Calculations on monoclinic lithium yttrium tungstate (LiYW₂O₈) (P2/c) with HSE06 yield a computed band gap Eg of 5.12 eV. Calculations on orthorhombic Sc₄NS₃ (Cmmm) with LDA (VWN) yield a D(E) averaged from about 0.2 eV below to about 0.2 eV above EF of 0.380 states/eV per atom. With r2SCAN+rVV10, we obtain for the tetragonal YAgBi₂(0 0 1) surface (P4/nmm) (outermost layer Y, subsurface Bi and, on the other side, outermost layer 2 Bi, subsurface Y) a mean surface excess energy per unit area of 0.84 J m-2 and an average isotropic surface stress (positive = tensile) of 0.6 N/m. Calculations on monoclinic KZrS₂F (P2₁/m) with r2SCAN yield a number of 2p electrons per fluorine atom in filled states of 5.6 and a fluorine 2p band centre (filled states only, valence band top at zero) of -4.62 eV. Calculations on a tetragonal CuAl₂(110) contact to hexagonal BaAgSb(112̄0), coincidence cell 3 with r2SCAN+rVV10 with HSE06 band edges (remark: this method failed a lab check: a barrier's change between two metals on one substrate) yield an electron Schottky barrier of 0.433 eV and a hole Schottky barrier of -0.0783 eV. Calculations on orthorhombic Pd₄PtAg (Fddd) with r2SCAN yield a size of the spin moment per palladium atom with spin-orbit interaction included of 0.22 μ_B, a size of the spin moment per platinum atom with spin-orbit interaction included of 0.30 μ_B and a total spin magnetization with SOC of 1.14 μB per formula unit. With r2SCAN + SOC, we obtain for rhombohedral CuTaO₃ (R3̄) (remark: The undoped crystal's own electrons and holes change the coefficient by 10 μV/K or more up to 10¹⁸ per cm³ at 900 K, and the second set's often at heavier doping and lower temperature too. Those values hang on the gap, and on giving electrons and holes the same relaxation time. r2SCAN usually makes a gap too narrow. HSE06 gives these bands a gap of 2.93 eV; The holes are so heavy that they may hop rather than move in bands, which the calculation assumes) an a-axis electrical conductivity per relaxation time σ/τ of the undoped material at 900 K of 0.0018 ×10¹⁸ per Ω m s and a c-axis electrical conductivity per relaxation time σ/τ of the undoped material at 900 K of 0.00074 ×10¹⁸ per Ω m s. With PBEsol, we obtain for Mg2Hg2S3Se (R3m) a lowest zone-centre optic mode frequency (negative when imaginary) of 19.55 cm^-1. Calculations on the (100) surface of Cs3NpO2Cl4 (C2/c) (ending in half a plane of Cs over Cl, from the bulk band edges) with r2SCAN+rVV10 yield an E_vac − E_CBM of 1.92 eV. Calculations on L10 platinum manganese with r2SCAN yield a cell volume per atom of 14.7 A^3/atom. Measurements on it find a volume of 14.66 Å³/atom (diffraction). Calculations on monoclinic MgVSi₂O₆ (C2/c) with r2SCAN+U yield a one-dimensional rms displacement of Mg atoms at 298 K of 0.081 Å, a one-dimensional rms displacement of V atoms at 298 K of 0.063 Å, a one-dimensional rms displacement of Si atoms at 298 K of 0.063 Å and a one-dimensional rms displacement of O atoms at 298 K of 0.081 Å. With HSE06, we obtain for BiFeCr2O8 (C2/m) a size of the largest magnetic moment inside any iron atomic sphere of 4.01 μ_B, a size of the largest magnetic moment inside any chromium atomic sphere of 1.71 μ_B and a size of the largest magnetic moment inside any oxygen atomic sphere of 0.20 μ_B. Calculations on triclinic C₁₂H₁₀CoN₄O₆V₂ (P1̄) with r2SCAN+rVV10 yield an elastic constant C24 of -6.5 GPa, an elastic constant C25 of 2.3 GPa, an elastic constant C26 of 2.2 GPa, an elastic constant C34 of -22.2 GPa, an elastic constant C35 of 35.5 GPa and an elastic constant C36 of -8.5 GPa. With HSE06 + SOC, we obtain for p-type carriers in rhombohedral GaNbF₆ (R3̄) a S (300 K, doping 1e+18 cm⁻³) of 661 μV K⁻¹, a S (300 K, doping 1e+19 cm⁻³) of 464 μV K⁻¹, a S (300 K, doping 1e+20 cm⁻³) of 271 μV K⁻¹ and a S (300 K, doping 1e+21 cm⁻³) of 112 μV K⁻¹. Calculations on triclinic Na₂ZrGe₂O₇ (P1̄) with r2SCAN yield an elastic constant C45 of 5.5 GPa, an elastic constant C46 of 17.7 GPa and an elastic constant C56 of -10.0 GPa. With r2SCAN, we obtain for Cu2PdGeO5 (P63/mmc) a formation energy per atom of -0.82 eV atom⁻¹.